## BP0.077N0.923 (F-43m), random alloy
HSE06 results
computed VBM–CBM gap: 4.14 eV

## Al3O4F (Cc)
HSE06 results
computed VBM–CBM gap: 7.40 eV

## La2PtSn2 (C2/m)
HSE06 results
computed VBM–CBM gap: 0.00 eV

## AgPb2PuO6 (R3)
HSE06 results
computed VBM–CBM gap: 2.32 eV

## ordered TiTa0.5Nb2.5 (P42/mmc), in the unit cell of Ti2TaMo5
N12 results
computed VBM–CBM gap: 0.00 eV

## K2PtCl6-type Rb2TiCl6
DD-r²SCANH results
computed VBM–CBM gap: 5.17 eV

## Li2Mg(SeO3)2 (P-3)
HSE06 results
computed VBM–CBM gap: 5.36 eV

## Al2RuCu (Fm-3m), in the unit cell of Ti2RuCu
PBEsol results
computed VBM–CBM gap: 0.00 eV

## RbInS2 (C2/c), geometry optimized at the r²SCAN+rVV10 level
DD-r²SCANH with spin-orbit coupling results
computed VBM–CBM gap: 4.21 eV

## Sr4Al6O12S (I-43m)
HSE06 results
computed VBM–CBM gap: 4.45 eV

## C4H8N2O2Se (P-1), uniaxial [010] strain of -1.5%
DSH results
computed VBM–CBM gap: 4.94 eV

## TaIrGe (F-43m), -1% equibiaxial strain in (110)
rSCAN results
computed VBM–CBM gap: 1.09 eV
experimental value: unstrained TaIrGe (cubic half-Heusler (LiAlSi-type), F-43m): band gap = 1.64 eV (ceramic, 300 K, UV-vis diffuse reflectance)

## CsKSb2SSe3 (P1)
LDA results
computed VBM–CBM gap: 1.46 eV

## LaTiAg6 (P63/mmc)
r2SCAN results
computed VBM–CBM gap: 0.00 eV

## Rb4Cd3F10 (I4/mmm)
r2SCAN results
computed VBM–CBM gap: 4.17 eV

## TlAl3Te5 (P213)
HSE06 results
computed VBM–CBM gap: 1.50 eV

## C4H7BrINTe2 (Cc), at 6 GPa
HSE06 results
computed VBM–CBM gap: 2.10 eV

## Ni8Ga (I4/mmm)
HSEsol results
computed VBM–CBM gap: 0.00 eV

## Mg5Pt10Si16 (F-43m)
r2SCAN results
computed VBM–CBM gap: 0.00 eV

## RbCaFe2Br8 (P-1)
HSE06 results
computed VBM–CBM gap: 1.47 eV

## KVO(AsO4) (Pna21)
HSE06 results
computed VBM–CBM gap: 2.93 eV

## Sr2MgZnP2F2 (P21/m), 2:2 superlattice
HSE06 results
computed VBM–CBM gap: 2.31 eV

## TiAg3 (P63/mmc), +1% biaxial strain in the (0001) plane
HSE03 results
computed VBM–CBM gap: 0.00 eV

## Rb2Sb2TeSe3 (P1)
MS2 results
computed VBM–CBM gap: 1.48 eV